First-principles data

Li2MgBr4 in No. 65, +0.8% uniaxial deformation along [010]
functional: DFT-PBEsol
energy relative to the unstrained cell: 0.122 meV/atom
uniaxial stress, positive in tension: 0.249 GPa

Y2AgGe in Amm2
functional: DFT-r2SCAN
reflectance (450 nm): 38 %
reflectance (550 nm): 46 %
reflectance (633 nm): 51 %
reflectance (650 nm): 51 %

Be2Hg4TeSe5 in Cm
functional: DFT-HSE06
calculated band gap: 1.03 eV

sillimanite (Al2SiO5), self-trapped electron
functional: DFT-r2SCAN
remark: no self-trapped carrier was found
trapping energy: 0.00 eV

Sc2IrAl in No. 225
functional: DFT-r2SCAN
density: 7.24 g/cm³
energy above competing phases: 97 meV/atom
cohesive energy: 5.48 eV/atom
states at Fermi level: 0.32 per eV per atom

V2PtN in No. 166
functional: DFT-r2SCAN
states at the Fermi level: 0.62 per eV per atom

Au5Zn2Al3 in No. 2
functional: DFT-r2SCAN
nearest neighbours (Au–Al): 2.53 Å
nearest neighbours (Au–Zn): 2.55 Å

Ti3TaN in No. 221, neutral vacant Ta site, 40-atom cell, chemical potentials of the pure elements
functional: PET-OMat-S (machine-learned potential)
formation energy: 1.62 eV

c-boron nitride, Be-S pair (Be_{B}–S_{N})
functional: DFT-r2SCAN
binding energy (positive if they attract) (Be_B(-1) + S_N(+1) → Be_B–S_N(0)): 0.74 eV

trigonal SiO2(01-11) with a Mg2Sn(110) overlayer
functional: r2SCAN+rVV10
work of separation: 1.43 J/m²
shortest distance across: 1.98 Å
interface dipole: 0.138 eV

C14H11NO2S in P-1
functional: r2SCAN+rVV10
electron mass (at 23° from [111]): 3.7 m_e
electron mass (at 24° from [1−1−1]): 13 m_e
electron mass (at 6° from [1−11]): 39 m_e

BiSbTe5 in No. 8, -3% uniaxial deformation along [010]
functional: PET-MAD-S 1.6+D3(BJ) (machine-learned potential)
lowest optical phonon at the zone centre (negative if imaginary): 36.93 cm⁻¹

CoSn4 in I41/acd
functional: DFT-r2SCAN
mean Bader charge (Co): -0.45 e
mean Bader charge (Sn): 0.11 e

LuRhO3 in No. 62
functional: DFT-r2SCAN
net magnetic moment: 0.00 μB per atom

SrIn2O4 in Ama2, -0.75% biaxial strain in the (001) plane
functional: DFT-PBEsol
volume: 17.1 Å³ per atom
lab value: unstrained SrIn2O4 (Pnma): volume = 13.10 Å³/atom (diffraction)

Li2PbGeS4 in No. 121, in the unit cell of Li2PbGeSe4
functional: DFT-r2SCAN
remark: without LO-TO splitting
highest zone-center phonon frequency: 357 cm⁻¹

Pd8Zn in I4/mmm
functional: DFT-r2SCAN
unscreened plasma energy of free electrons: 5.88 eV
least unscreened plasma energy over polarisations: 5.74 eV
lowest plasmon: 7.60 eV
plasmonic quality −ε1/ε2 at 633 nm: 0.78
sunlight absorbed by an opaque piece: 27 %
daylight through a 10 nm film: 24 %

LiCdSbF6 in No. 149
functional: DFT-r2SCAN
energy above hull: 103 meV/atom
cohesive energy: 3.71 eV/atom
density: 4.78 g/cm³
formation energy with spin-orbit coupling: -2.535 eV/atom

Nb5Fe4P4 in I4/m
functional: DFT-r2SCAN
resistivity times mean free path along worst axis: 36.4 ×10⁻¹⁶ Ω m²

CoAlIrO6 in No. 163
functional: r2SCAN+U
plasma frequency: 0.77 eV
rms Fermi velocity: 1.40 ×10⁵ m/s
resistivity times mean free path: 122 ×10⁻¹⁶ Ω m²
lowest plasma frequency: 0.68 eV
highest plasma frequency: 0.80 eV
resistivity times mean free path along best axis: 115 ×10⁻¹⁶ Ω m²

EuCrO4 in No. 141, for T = 600 K
functional: DFT-r2SCAN
lattice thermal conductivity (a): 2.8 W/(m K)
lattice thermal conductivity (b): 2.8 W/(m K)
lattice thermal conductivity (c): 3.5 W/(m K)

NiAs-type niobium monosulfide
functional: MACE-MPA-0 (machine-learned potential)
lowest optical phonon at the zone centre (negative if imaginary): 126.3 cm⁻¹

In0.3125Al0.6875As0.3125P0.6875/AlAs on GaAs(110)
functional: HSE06 with spin–orbit coupling
hole barrier from the first layer into the second: -0.118 eV
calculated first layer's gap: 2.044 eV
calculated second layer's gap: 1.969 eV

Y5Al(101) in No. 123, Y termination above Y and YAl
functional: DFT-r2SCAN
moment within spheres of topmost atoms (Y): 0.02 μB

Ge–As–S glass (28 at.% Ge, 36 at.% As and 36 at.% S)
functional: r2SCAN+rVV10
remark: a learned potential made the glass; this method failed its lab check; its conductivities tend to be low
Allen-Feldman thermal conductivity (100 K): 0.173 W/(m K)
Allen-Feldman thermal conductivity (150 K): 0.188 W/(m K)
Allen-Feldman thermal conductivity (200 K): 0.196 W/(m K)
Allen-Feldman thermal conductivity (250 K): 0.199 W/(m K)
Allen-Feldman thermal conductivity (400 K): 0.204 W/(m K)
Allen-Feldman thermal conductivity (500 K): 0.205 W/(m K)

C12H10CoN6O6 in No. 14
functional: r2SCAN+rVV10
mean Bader basin volume (Co): 9.2 Å³
mean Bader basin volume (C): 8.7 Å³
mean Bader basin volume (O): 17.0 Å³
mean Bader basin volume (N): 13.5 Å³
mean Bader basin volume (H): 4.5 Å³

Sc2Te3(001) with a Ni3Se2(01-12) overlayer
functional: r2SCAN+rVV10
remark: this method failed a lab check: work of separation
work of separation: 0.991 J/m²

Cs3Na2UCl9 in No. 164
functional: r2SCAN+U
energy above hull: 25 meV/atom
density: 3.43 g/cm³

Al11O15N in No. 1, N on the Al site, Wyckoff position 1a (0.52, 0.24, 0.86)
functional: DFT-HSE06
remark: further charges may be stable
transition level above valence band (+2/+1): 0.29 eV
transition level below conduction band (+2/+1): 5.66 eV
transition level above valence band (+1/0): 1.06 eV
transition level below conduction band (+1/0): 4.89 eV
transition level above valence band (0/-1): 3.06 eV
transition level below conduction band (0/-1): 2.89 eV

BaCuP2O7 in P-1
functional: DFT-r2SCAN
volume: 13.0 Å³ per atom
lab value: volume = 12.84 Å³/atom (diffraction)

Cs2Na2NpSe4 in No. 12
functional: r2SCAN+rVV10
mean electron effective mass: 11.00 electron masses

Ba12Rh2Au5 in No. 12
functional: DFT-r2SCAN
states at Fermi level with spin-orbit coupling: 0.63 per eV per atom